Calculated properties

We ran DFT (LDA) on SnMoS3Te [P3m1] and found that its DOS near E_F (about ±0.2 eV) is 0.442 states/eV per atom.
When ZrBaTe₃ [Pnma, No. 62] is calculated with rVV10 (remark: doubtful: the gap is so narrow that the bands may be crossed or inverted), the calculated bandgap energy is 0.12 eV.
Measurements on AlAs (F-43m) find a volume of 22.67 Å³/atom (diffraction). When zinc-blende AlAs [F-43m] is calculated with DFT-r2SCAN, the atomic volume is 22.9 Å³/atom.
When Hf₂Ag₃F₁₄ [C2/m, No. 12] is calculated with DFT-PBE, the total magnetic moment per atom is 0.00 μB/atom.
When Cs2TlTaS4 [Cmc21] is calculated with r2SCAN+rVV10, the atomic volume is 33.2 Å³/atom.
We ran r2SCAN+rVV10 on Sr₂CsBr₅ [I4/mcm, No. 140] and found that its ΔH_f is -2.35 eV atom⁻¹.
When antifluorite Na₂Te is calculated with DFT-PBE, the calculated lowest direct bandgap is 2.038 eV.
When Ga₂RuNb [I4̄m2, No. 119] is calculated with DFT-PBEsol, the lowest optical phonon frequency at Γ (imaginary shown as negative) is 100.5 cm⁻¹.
When Bi₂AgO₂I₃ [I4/mmm, No. 139] is calculated with r2SCAN+rVV10, the calculated density is 7.61 g cm⁻³, the formation energy ΔE_cp relative to the most competing phases is 31 meV per atom, the cohesive energy (E_coh) is 3.15 eV atom⁻¹ and the density of states at the Fermi level is 0.07 per eV per atom.
We ran DFT-PBEsol on InB₂N₂P [I4̄m2, No. 119] and found that its lowest optical phonon frequency at Γ (imaginary shown as negative) is 159.1 cm⁻¹.
As measured, Mg3P2 (Ia-3) has a band gap of 1.6 eV (approximate value). When Mg₃P₂ [P3̄m1, No. 164] is calculated with G₀W₀@r2SCAN, the smallest direct quasiparticle gap from G0W0 on top of r2SCAN is 3.01 eV and the r2SCAN-based G0W0 direct–fundamental gap difference is 0.74 eV.
When LiCa3Cu2As3 [Amm2] is calculated with DFT-r2SCAN, the atomic volume is 19.4 Å³/atom.